[PET-OMAD-S (machine-learned potential)] gamma-MgH2 (space group Pbcn), started as Pbcn: lowest q = 0 optical phonon frequency ν_opt (minus sign if imaginary) = 176.8 cm⁻¹, mean linear expansion coefficient α at 300 K = 7.875 ×10⁻⁶ K⁻¹, heat-capacity-weighted average of the mode Grüneisen parameters at 300 K = 0.590, CP(T = 300 K) = 35.64 J/(mol K), S(298.15 K) = 31.83 J/(mol K); vs measured: MgH2 (P42/mnm): heat capacity 35.4 J/(mol K) (298.15 K, evaluated compilation), standard entropy 31.1 J/(mol K) (single crystal, 298 K)
[r2SCAN] Fe2CoAl2B2 (space group Cmmm): convex hull distance ΔE_hull = 6 meV atom⁻¹, atomisation energy per atom = 5.18 eV atom⁻¹, density of states at the Fermi level = 0.27 per eV per atom, bare electronic specific heat coefficient γ = 4.48 mJ/(mol K²), mass density = 5.94 g/cm³
[r2SCAN] hexagonal lanthanum zinc germanide La₂Zn₆Ge₃ (space group P-62m): 300 K volume = 19.48 Å^3/atom, density ρ at T = 300 K = 6.88 g/cm³, static bulk modulus = 82 GPa, bulk modulus at 0 K = 80 GPa, bulk modulus at 300 K = 77 GPa, heat capacity Cp at 300 K = 273 J/(mol K); vs measured: volume 19.41 Å³/atom (diffraction)
[PBEsol+DMFT] hexagonal intermetallic Fe₃Sn (space group P6₃/mmc), [1-100] axis strained uniaxially by +0.5%: γel = 144.68 mJ/(mol K²)
[PBEsol+DMFT] Co4Al4Si3Ge (space group I4mm): γel = 16.28 mJ/(mol K²)
[r2SCAN] monoclinic intermetallic Y₆RuIn₃ (space group P2₁/m): convex hull distance ΔE_hull = 73 meV atom⁻¹, atomisation energy per atom = 4.28 eV atom⁻¹, density of states at the Fermi level = 0.52 per eV per atom, bare electronic specific heat coefficient γ = 12.2 mJ/(mol K²), mass density = 6.16 g/cm³
[r2SCAN] cubic intermetallic SrMg₃Rh (space group Pm-3m): convex hull distance ΔE_hull = 33 meV atom⁻¹, atomisation energy per atom = 2.73 eV atom⁻¹, density of states at the Fermi level = 0.54 per eV per atom, bare electronic specific heat coefficient γ = 6.35 mJ/(mol K²), mass density = 3.40 g/cm³
[r2SCAN] cubic intermetallic Mg₄Pd₇Ga₆ (space group Im-3m): convex hull distance ΔE_hull = 21 meV atom⁻¹, atomisation energy per atom = 3.71 eV atom⁻¹, density of states at the Fermi level = 0.35 per eV per atom, bare electronic specific heat coefficient γ = 14.1 mJ/(mol K²), mass density = 7.64 g/cm³
[r2SCAN+rVV10] monoclinic magnesium manganese telluride Mg₂MnTe₃ (space group Cc): CV at 50 K = 59.4 J/(mol K), CV at 100 K = 100.8 J/(mol K), CV at 200 K = 132.6 J/(mol K), CV at 298 K = 141.6 J/(mol K), CV at 600 K = 147.6 J/(mol K), CV at 1000 K = 148.8 J/(mol K)
[r2SCAN+rVV10] orthorhombic Hg₄Te₃Se (space group Pmn2₁): convex hull distance ΔE_hull = 16 meV atom⁻¹, atomisation energy per atom = 1.82 eV atom⁻¹, density of states at the Fermi level = 0.005 per eV per atom, bare electronic specific heat coefficient γ = 0.088 mJ/(mol K²), mass density = 7.89 g/cm³, ΔEf with SOC = -0.184 eV atom⁻¹
[r2SCAN] monoclinic intermetallic YAu₈In₂ (space group C2/m): convex hull distance ΔE_hull = 39 meV atom⁻¹, atomisation energy per atom = 3.65 eV atom⁻¹, density of states at the Fermi level = 0.30 per eV per atom, bare electronic specific heat coefficient γ = 7.9 mJ/(mol K²), mass density = 14.63 g/cm³, ΔEf with SOC = -0.351 eV atom⁻¹
[r2SCAN+rVV10] Ba2GeSbAs (space group P21/m): convex hull distance ΔE_hull = 70 meV atom⁻¹, atomisation energy per atom = 3.85 eV atom⁻¹, density of states at the Fermi level = 0.11 per eV per atom, bare electronic specific heat coefficient γ = 1.25 mJ/(mol K²), mass density = 5.08 g/cm³, ΔEf with SOC = -0.979 eV atom⁻¹
[r2SCAN] YPtAl5 (space group P4/mmm): convex hull distance ΔE_hull = 59 meV atom⁻¹, atomisation energy per atom = 4.64 eV atom⁻¹, density of states at the Fermi level = 0.30 per eV per atom, bare electronic specific heat coefficient γ = 5.04 mJ/(mol K²), mass density = 5.45 g/cm³, ΔEf with SOC = -0.670 eV atom⁻¹
[r2SCAN+rVV10] trigonal AlSiS₃ (space group P-31m): CV at 50 K = 13.0 J/(mol K), CV at 100 K = 45.5 J/(mol K), CV at 200 K = 87.0 J/(mol K), CV at 298 K = 104.0 J/(mol K), CV at 600 K = 118.5 J/(mol K), CV at 1000 K = 122.5 J/(mol K)
[PBEsol+DMFT] HfFeAl5 (space group P4/mmm): γel = 8.008 mJ/(mol K²)
[r2SCAN] orthorhombic SnGe₃O₈ (space group Immm): CV at 50 K = 17 J/(mol K), CV at 100 K = 66 J/(mol K), CV at 200 K = 155 J/(mol K), CV at 298 K = 209 J/(mol K), CV at 600 K = 270 J/(mol K), CV at 1000 K = 288 J/(mol K)
[r2SCAN+rVV10] monoclinic BiLa₃AsO (space group P2₁/m): convex hull distance ΔE_hull = 48 meV atom⁻¹, atomisation energy per atom = 5.60 eV atom⁻¹, density of states at the Fermi level = 0.41 per eV per atom, bare electronic specific heat coefficient γ = 5.82 mJ/(mol K²), mass density = 6.52 g/cm³, ΔEf with SOC = -2.068 eV atom⁻¹
[r2SCAN, harmonic, at constant volume] orthorhombic zinc zirconium nitride ZnZr₆N₄ (space group Cmcm): Cv (r2SCAN, harmonic, T = 298 K) = 230 J/(mol K)
[r2SCAN+rVV10] rhombohedral tungsten telluride W₃Te₄ (space group R-3): convex hull distance ΔE_hull = 43 meV atom⁻¹, atomisation energy per atom = 5.08 eV atom⁻¹, density of states at the Fermi level = 0.33 per eV per atom, bare electronic specific heat coefficient γ = 5.46 mJ/(mol K²), mass density = 9.81 g/cm³, ΔEf with SOC = -0.043 eV atom⁻¹
[r2SCAN] tetragonal intermetallic Fe₅Rh₄Pd (space group P4/mmm): convex hull distance ΔE_hull = 34 meV atom⁻¹, atomisation energy per atom = 5.10 eV atom⁻¹, density of states at the Fermi level = 0.90 per eV per atom, bare electronic specific heat coefficient γ = 21.2 mJ/(mol K²), mass density = 9.80 g/cm³
[r2SCAN] monoclinic PuPO₄ (space group P2₁/c): CV at 50 K = 21.0 J/(mol K), CV at 100 K = 48.0 J/(mol K), CV at 200 K = 81.0 J/(mol K), CV at 298 K = 101.4 J/(mol K), CV at 600 K = 130.8 J/(mol K), CV at 1000 K = 142.2 J/(mol K)
[r2SCAN] tetragonal EuLi₂GeS₄ (space group I-42m): CV at 50 K = 44.0 J/(mol K), CV at 100 K = 97.6 J/(mol K), CV at 200 K = 155.2 J/(mol K), CV at 298 K = 176.8 J/(mol K), CV at 600 K = 193.6 J/(mol K), CV at 1000 K = 197.6 J/(mol K)
[PBEsol+DMFT at 600 K with a fixed double counting] cubic zirconium vanadium carbide Zr₃V₃C (space group Fd-3m): minimum of the magnetic-ion character at the VBM and at the CBM (DMFT, 0 if gapless or if the gap is set by a wide band) = 0.00 %, electronic heat capacity coefficient by DMFT = 21.98 mJ/(mol K²)
[r2SCAN] monoclinic nickel iridium silicide Ni₇Ir₃Si₄ (space group C2/m): convex hull distance ΔE_hull = 101 meV atom⁻¹, atomisation energy per atom = 5.59 eV atom⁻¹, density of states at the Fermi level = 0.57 per eV per atom, bare electronic specific heat coefficient γ = 18.9 mJ/(mol K²), mass density = 11.26 g/cm³, ΔEf with SOC = -0.393 eV atom⁻¹
[r2SCAN] monoclinic strontium copper phosphide SrCu₃P₂ (space group C2/m): convex hull distance ΔE_hull = 0.0 meV atom⁻¹, atomisation energy per atom = 3.93 eV atom⁻¹, density of states at the Fermi level = 0.20 per eV per atom, bare electronic specific heat coefficient γ = 2.88 mJ/(mol K²), mass density = 5.86 g/cm³
[r2SCAN] tetragonal yttrium nickel aluminum silicide Y₂NiAl₄Si₂ (space group I4/mmm): convex hull distance ΔE_hull = 0.0 meV atom⁻¹, atomisation energy per atom = 4.72 eV atom⁻¹, density of states at the Fermi level = 0.33 per eV per atom, bare electronic specific heat coefficient γ = 6.93 mJ/(mol K²), mass density = 4.13 g/cm³
[PBEsol] MgYAuAg (space group F-43m): lowest q = 0 optical phonon frequency ν_opt (minus sign if imaginary) = 66.87 cm⁻¹, mean linear expansion coefficient α at 300 K = 15.55 ×10⁻⁶ K⁻¹, heat-capacity-weighted average of the mode Grüneisen parameters at 300 K = 1.969, CP(T = 300 K) = 100.72 J/(mol K), S(298.15 K) = 175.60 J/(mol K)
[PBEsol+DMFT] Zr3ScCo8Al4 (space group Pm-3m): γel = 54.80 mJ/(mol K²)
[r2SCAN] tetragonal intermetallic La₂Pt₃Zn₄In (space group P-4m2): convex hull distance ΔE_hull = 64 meV atom⁻¹, atomisation energy per atom = 4.10 eV atom⁻¹, density of states at the Fermi level = 0.55 per eV per atom, bare electronic specific heat coefficient γ = 13.1 mJ/(mol K²), mass density = 10.32 g/cm³, ΔEf with SOC = -0.768 eV atom⁻¹
[r2SCAN] Y6SbS5 (space group C2/m): convex hull distance ΔE_hull = 37 meV atom⁻¹, atomisation energy per atom = 5.59 eV atom⁻¹, density of states at the Fermi level = 0.40 per eV per atom, bare electronic specific heat coefficient γ = 11.4 mJ/(mol K²), mass density = 5.00 g/cm³, ΔEf with SOC = -2.083 eV atom⁻¹
[PBEsol+DMFT] tetragonal calcium cobalt germanide CaCo₂Ge₂ (space group I4/mmm): γel = 6.050 mJ/(mol K²)
[r2SCAN] Ti4CuO2 (space group Cmcm): convex hull distance ΔE_hull = 50 meV atom⁻¹, atomisation energy per atom = 5.71 eV atom⁻¹, density of states at the Fermi level = 0.55 per eV per atom, bare electronic specific heat coefficient γ = 9.10 mJ/(mol K²), mass density = 5.69 g/cm³